DFT (LDA) gives Ti4PdAg3 in P4/mmm a density of states N(E) averaged over approximately EF ± 0.2 eV of 1.227 states/eV per atom. In experiments on HoO4P (I41/amd), the bulk modulus is 152 GPa (zircon, single crystal, 300 K, high-pressure single-crystal XRD). DFT (r2SCAN) predicts that xenotime HoO₄P has a compression modulus of 159 GPa. DFT (r2SCAN) predicts that orthorhombic Ga₂ScZr in Amm2 has a free-carrier plasma energy without interband screening of 3.53 eV, a lowest bare plasma energy over all polarisations of 2.43 eV, a lowest-energy plasmon of 15.19 eV, a percentage of solar radiation absorbed by an opaque slab of 49 %, a T_lum (film thickness 10 nm) of 36 % and a bandwidth of hyperbolic dispersion of 0.00 eV. DFT (r2SCAN) predicts that tetragonal AgAlMg₁₄ in P4/mmm has a bandwidth of hyperbolic dispersion of 0.00 eV and a mean imaginary part of the interband dielectric function from 800 to 2500 nm of 60. BEEF-vdW predicts that cubic Ag₇Pt in Fm-3m has a density of states N(E) averaged over approximately EF ± 0.2 eV of 0.246 states/eV per atom. r²SCAN+rVV10 gives rhombohedral Bi₂GeS₄ in R-3m a bulk modulus of 36 GPa. r²SCAN+rVV10 predicts that MgSiAs₂(001) (I-42d) on top of Si(100) (Fd-3m), lattice match 3 has a shortest nearest-neighbour distance across the interface of 2.39 angstrom. DFT (r2SCAN) predicts that Sc5MnCu4 in P4/mmm has a ρ × λ (worst axis) of 45.3 ×10⁻¹⁶ Ω m². DFT (r2SCAN) predicts that rhombohedral InO₆Y₃ in R-3 has an E_hull of 9 meV atom⁻¹, an atomization energy per atom of 6.54 eV per atom and a mass density of 5.48 g/cm3. DFT (r2SCAN) predicts that monoclinic Fr₂CO₃·3H₂O in P2/c has a number of electrons in occupied 1s states per H atom of 0.4, an occupied H 1s band center relative to the valence band maximum of -7.31 eV, a number of electrons in occupied 2p states per C atom of 1.4, an occupied C 2p band center relative to the valence band maximum of -5.69 eV, a number of electrons in occupied 2p states per O atom of 5.0 and an occupied O 2p band center relative to the valence band maximum of -3.46 eV. DFT (r2SCAN) gives orthorhombic GaO₈RuSr₄ in Cmmm (600 K) a median heat-carrier MFP of 11 nm, a median phonon group velocity (heat-carrying modes) of 3.2 km s⁻¹ and a median lifetime of heat-carrying phonons of 2.9 ps. r²SCAN+U+rVV10 shifted to the HSE06 gap gives monoclinic Cl₆CoKRh in C2 a photon energy at which the direct absorption coefficient reaches 1 μm⁻¹ of 3.57 eV, a calculated absorption onset energy minus bandgap of 0.14 eV, a photon energy at which the direct absorption coefficient reaches 10 μm⁻¹ of 3.65 eV, a direct contribution to the absorption coefficient at 589 nm of 0.00 per μm and a photovoltaic efficiency limit of a 0.5 μm film from direct optical transitions of 1.0 %. DFT (r2SCAN) predicts that tetragonal BaGe₃Rh in I4mm has a density of states N(E) averaged over approximately EF ± 0.2 eV of 0.375 states/eV per atom, an orientationally averaged unscreened plasma frequency of 3.934 eV, an intraband plasma energy for polarisation parallel to the basal plane of 3.768 eV, a Drude plasma frequency for light polarized along c of 4.247 eV, a bulk resistivity × MFP, directional mean of 20.25 10⁻¹⁶ Ω m² and a bulk resistivity × MFP, basal plane of 22.58 10⁻¹⁶ Ω m². hybrid DFT (HSE06) gives orthorhombic Co₅IrNi in Cmcm (remark: doubtful: it includes the strain energy of another functional's geometry) an enthalpy of formation of -0.1 eV per atom. rVV10 gives triclinic As₄OS₃ in P1 (ε_biax = +1.5% in the (001) plane) a lowest optical phonon frequency at Γ (imaginary shown as negative) of 49.89 cm⁻¹. DFT (PBEsol) gives ZrNb3C4 in Pm-3m a lowest optical phonon frequency at Γ (imaginary shown as negative) of 207.9 cm⁻¹. r²SCAN+rVV10 predicts that Ta(100) (Im-3m) on top of Ca₄As₂O(001) (I4/mmm) (remark: this method failed a lab check: work of separation) has an interfacial work of separation of 1.24 J m-2. DFT (r2SCAN) predicts that tetragonal Bi₂ClO₄Tm in P4/mmm has a zz component of the Bi electric-field-gradient tensor in its principal axis system of -27.2 ×10²¹ V/m², an asymmetry parameter η of the Bi EFG tensor of 0.00, an abs(CQ) for Bi of 277 MHz, a highest NQR transition frequency for Bi of 46.2 MHz, a zz component of the O electric-field-gradient tensor in its principal axis system of 6.12 ×10²¹ V/m² and an asymmetry parameter η of the O EFG tensor of 0.98. DFT (r2SCAN) gives rhombohedral N₈NpSr₃Th₃ in R-3m an electron effective mass in the ab plane of 1.1 m_e and an electron effective mass along [001] of 1.7 m_e. r²SCAN+U predicts that orthorhombic GaO₃V in Cmcm (600 K) has a wavenumber below which modes carry 50% of the heat in a polycrystal with 100 nm grains of 135 cm⁻¹ and a wavenumber below which modes carry 90% of the heat in a polycrystal with 100 nm grains of 307 cm⁻¹. r²SCAN+rVV10 and HSE06 predicts that triclinic C₈H₂₀Br₂CoO₆ in P-1 has a static k value of 3. r²SCAN+rVV10 with independent particles and HSE06's gap, at long wavelengths predicts that InGaSe2 in R3m has a Δn(ω→0) in the IPA of 0.093 and a zero-frequency IPA refractive index n(0) of 2.74. DFT (r2SCAN) predicts that tetragonal AuZnZr₂ in P4/mmm has an interband contribution to ε2 at 3 eV of 10 and an interband contribution to ε2 at 5 eV of 7.9. r²SCAN+rVV10 gives tetragonal CdPd₂Sm₂ in P4/mbm a mass density of 9.27 g/cm3, an energy relative to the most stable decomposition products of -13 meV atom⁻¹ and a DOS(EF) of 0.63 per eV per atom.